First-principles data

Measurements on K3Na(SeO4)2 (C2/c) find a volume of 15.99 Å³/atom (diffraction). According to r2SCAN, K3Na(SeO4)2 (space group C2/c) has a volume of 16 Å³/atom.

According to PBEsol, tetragonal Ba₂ScBiN₆ (space group P4/mmm) has a volume of 16 Å³/atom.

At the r2SCAN level, monoclinic Pd₂CuAu₄ (space group C2/m) shows a volume of 16 Å³/atom.

According to r2SCAN, tetragonal ThAu₂Si₂ (space group I4/mmm) has a volume of 19 Å³/atom.

At the r2SCAN level, monoclinic Sr₃Ni₈B₈ (space group C2/m) shows a volume of 14 Å³/atom.

At the PET-OMAD-S (machine-learned potential) level, orthorhombic Sc₂B₃C (space group Imm2) shows a volume of 9 Å³/atom.

According to r2SCAN, monoclinic BaGaTaO₅ (space group C2/c) has a volume of 14 Å³/atom.

At the r2SCAN level, Sc5S6 (space group C2/m) shows a volume of 19 Å³/atom.

At the HSE06+D3 level, CaSb4Te7 (space group P-3m1) shows a volume of 31 Å³/atom.

At the r2SCAN level, orthorhombic Sc₂HfNi₃ (space group Cmmm) shows a volume of 16 Å³/atom.

Experimentally, KV4O10 (Cmcm) has a volume of 13.26 Å³/atom (diffraction). According to r2SCAN+U, KV4O10 (space group Cm) has a volume of 14 Å³/atom.

At the r2SCAN level, monoclinic CaSi₇N₁₀ (space group Pc) shows a volume of 12 Å³/atom.

At the r2SCAN level, trigonal Ca₆N₃H₂I (space group P3̄m1) shows a volume of 18 Å³/atom.

According to r2SCAN, monoclinic Ti₃Ni₂Ga₄ (space group C2/m) has a volume of 14 Å³/atom.

According to r2SCAN, TiAs2 (space group I4/mcm) has a volume of 17 Å³/atom.

At the SevenNet-0+D3(BJ) (machine-learned potential) level, orthorhombic PtSiS (space group Pca2₁) (pressure: 10 GPa) shows a volume of 15 Å³/atom.

According to MS-B86bl, cubic Hf₃Ga (space group Pm3̄n) has a volume of 20 Å³/atom.

Measurements on PbO2 (P42/mnm) at ambient pressure find a volume of 13.88 Å³/atom (diffraction). According to r2SCAN, orthorhombic PbO₂ (space group Pnnm) (pressure: 4.5 GPa) has a volume of 14 Å³/atom.

At the PBEsol level, Sc4TaP5 (space group Immm) shows a volume of 17 Å³/atom.

According to r2SCAN, RuCuZn4 (space group C2/m) has a volume of 13 Å³/atom.

At the MACE-MPA-0 (machine-learned potential) level, HfSn2SiO8 (space group Pmmn) shows a volume of 11 Å³/atom.

According to HSE06, NdScSb (space group I4/mmm) has a volume of 27 Å³/atom.

According to PBEsol, In3AlN3Sb (space group Cm) has a volume of 18 Å³/atom.

At the r2SCAN level, LaPd6Si6 (space group Ibam) shows a volume of 16 Å³/atom.